First-principles data

Nb3Ni (Pm-3n) was studied in DFT-PBE, where its energy of formation equals -0.08 eV/atom.

PtAg (R-3m) (on the lattice of PtCu) was studied in DFT-PBEsol, where its lowest optical phonon at the zone centre (negative if imaginary) equals 133.0 cm⁻¹, its resistivity from phonons at 300 K (in the basal plane) equals 1.790 μΩ cm, its resistivity from phonons at 300 K (along c) equals 2.428 μΩ cm, its electron-phonon coupling constant λ equals 0.120 and its electrons' mean free path at 300 K equals 54.48 nm.

Within DFT-PBE, the (001) surface of CsReRuP2 (I-4m2) is found to have a work function of 1.02 eV.

Within hybrid DFT (HSE06), beta-lithium nitride is found to have a calculated least direct gap of 3.34 eV, a density of 1.74 g/cm³ and an energy above competing phases of -261 meV/atom. Experiment gives Li3N (P6/mmm) a density of 1.27 g/cm³.

Within DFT (r2SCAN), copper ferrite (P1) is found to have a net moment of 0.71 μB/atom. Experimentally, CuFe2O4 (spinel, Fd-3m) has a saturation moment per atom of 0.186 μB (from saturation magnetisation).

rhombohedral calcium uranate was studied in hybrid DFT (HSE06), where its calculated band gap equals 3.80 eV.

Within DFT (r2SCAN), HPbY (P-6m2) is found to have an energy of formation of -0.66 eV/atom.

Within DFT (r2SCAN), lanthanum platinum borocarbide (I4/mmm) is found to have a volume of 13.5 Å³/atom.

Ra2AcNbO6 (R-3) was studied in hybrid DFT (HSE06), where its energy of formation equals -2.99 eV/atom.

Within r2SCAN+rVV10, CsB3O5 (P212121) is found to have a volume of 13.0 Å³/atom. Experiment gives CsB3O5 (P212121) a volume of 13.49 Å³/atom (diffraction).

Within r2SCAN, for the best-conducting or the mean polarisation, CRu2SiTh (Cmcm) (remark: above a zero of ε1 at 1.07 eV that is too damped to count) is found to have an energy of the lowest plasmon for the best-conducting or the mean polarisation of 17.21 eV.

Within r2SCAN+rVV10, Cr3GeN (P-421m) is found to have a volume of 12.4 Å³/atom. Experimentally, it has a volume of 11.59 Å³/atom (diffraction).

Within r2SCAN+rVV10, GeTe4Tl4 (P2_1) (spin-restricted) is found to have a density of 7.49 g/cm³ and a cohesive energy of 2.86 eV/atom.

Gd3OsC4 (Immm) was studied in DFT (r2SCAN), where its largest atomic moment equals 7.00 μB, its magnetisation equals 2.17 T, its size of the spin polarisation at Fermi level equals 2 % and its lead of parallel spins over the best other order equals 8 meV per magnetic atom.

STeZn2 (P-4m2) was studied in DFT-PBEsol, where its lattice constant a equals 4.051 Å, its lattice constant c equals 5.688 Å, its density equals 5.166 g/cm³, its mean distance to the nearest neighbour equals 2.427 Å, its shortest distance from Te to its first shell of neighbours equals 2.586 Å and its longest distance from Te to its first shell of neighbours equals 2.586 Å.

ClO3PbSb (R-3) was studied in HSE06+D3, where its net moment equals 0.00 μB/atom.

hcp Y (P63/mmc) was studied in DFT-PBEsol, where its volume equals 31.3 Å³/atom. In experiments on it, the volume is 33.18 Å³/atom (diffraction).

Within Boltzmann equation in PET-MAD, on a structure that the potential relaxed and DFT didn't, CsYBr2F2 (P4/mmm) (temperature: 300) is found to have a mean lattice thermal conductivity at 300 K by the Boltzmann equation in a learned potential of 1.88 W/(m K), a lattice thermal conductivity in its best direction at 300 K by the Boltzmann equation in a learned potential of 2.41 W/(m K), a lattice thermal conductivity in its worst direction at 300 K by the Boltzmann equation in a learned potential of 0.83 W/(m K), a ratio of the best direction's lattice thermal conductivity to the worst's at 300 K by the Boltzmann equation in a learned potential of 2.90, a mean lattice thermal conductivity with one isotope of each element at 300 K by the Boltzmann equation in a learned potential of 1.88 W/(m K) and a mean width of the phonons, as a share of their frequency, at 300 K by the Boltzmann equation in a learned potential of 5.0 %.

Within DFT (LDA), copper(I) chloride (F-43m) (lattice parameters set to CuBr values) is found to have a mean electron mass of 0.16 m_e. Experimentally, unstrained CuCl (F-43m) has an electron mass of 0.43 m_e.

Within DFT (r2SCAN), lanthanum diiodide (Fm-3m) is found to have a volume of 40.3 Å³/atom. Experimentally, LaI2 (I4/mmm) has a volume of 35.81 Å³/atom (diffraction).

Within DFT-PBEsol, O7Sc2Ti2 (C2/m) (+0.75% [100] uniaxial strain) is found to have an energy relative to the unstrained cell of 0.382 meV/atom and a uniaxial stress, positive in tension of 1.315 GPa.

Within DFT (r2SCAN), tetragonal PdO (P42/mmc) (at 15 GPa) (remark: without LO-TO splitting) is found to have a top optical phonon of 669 cm-1. In the lab, PdO (P42/mmc) at ambient pressure shows a highest zone-centre phonon of 651 cm⁻¹ (B1g, highest of Raman-active modes only, Raman scattering).

MnZn (I4122) was studied in DFT (r2SCAN), where its largest atomic moment equals 3.60 μB, its magnetisation equals 0.00 T, its size of the spin polarisation at Fermi level equals 0.0 % and its lead of parallel spins over the best other order equals -92.5 meV per magnetic atom. Experimentally, Mn0.50Zn0.50 (alloy, β1, CsCl type, Pm-3m) has an ordered moment of 3.4 μB (for Mn, canted, total Mn moment, neutron diffraction).

Within DFT-PBEsol, SrRhIr (Imma) is found to have a logarithmic mean energy of the phonons that couple of 6.0 meV, a London penetration depth without defects of 92 nm, a coherence length without defects of 8 nm, a spread of the superconducting gap over the Fermi surface of 82 % and a product of λ and the phonons' mean square energy of 145 meV².